DFT results

- BaHg3 (space group #194): DFT (r2SCAN) phonon-limited electrical resistivity at 300 K in the lowest-resistivity direction 47.23 μΩ cm
- RbHTe (space group P63mc): DFT (r2SCAN) net magnetization 0.00 μ_B/atom
- Rb2CrF5 (space group P4/mmm): r2SCAN+U cell volume per atom 18.8 Å³/atom [measured: Rb2CrF5 (Pnma): volume = 16.11 Å³/atom (diffraction)]
- hcp titanium, +1.6% equibiaxial strain in (0001): AM05 resistivity–mean free path product in the basal plane 11.83 10⁻¹⁶ Ω m², (ρλ)_c 10.55 10⁻¹⁶ Ω m², strain-induced change in total energy 4.942 meV per atom, mean in-plane stress σ∥ (positive = tensile) 3.107 GPa